- bismuth telluride iodide (P6$_{3}$mc), free-standing 2D crystal, 1L nanosheet: PBE+D3(BJ) cleavage energy 0.30 J/m2
- nitryl chloride (P2$_{1}$): optB86b-vdW calculated least direct gap 3.15 eV
- quartz (silicon dioxide) (P3$_{1}$21), +3% (0001) biaxial strain: Vashishta (force field) volume 13.1 Å³/atom; vs experiment: unstrained SiO2 (P3221): volume = 12.58 Å³/atom (298 K, diffraction)
- hexagonal close-packed osmium, at 1.5 gigapascals: DFT (PBEsol) elastic Debye temperature 486.9 K; vs experiment: Os (hexagonal, P63/mmc) at ambient pressure: Debye temperature = 500 K
- potassium germanium iodide (Cc): r²SCAN, of the electrons alone, at long wavelengths birefringence 0.281, refractive index 2.313
- HfPtSSe3 (Cm), sheet, 1 layer: PBE+D3(BJ) cleavage energy 0.49 J/m2
- CaBe2P2 (P-3m1): r²SCAN+rVV10 density 2.51 g/cm³, energy above competing phases -124 meV/atom, cohesive energy 4.28 eV/atom
- B1 indium(III) nitride: DFT (PBE) (remark: doubtful) density of states within about 0.4 eV of the Fermi level 0.028 states/eV per atom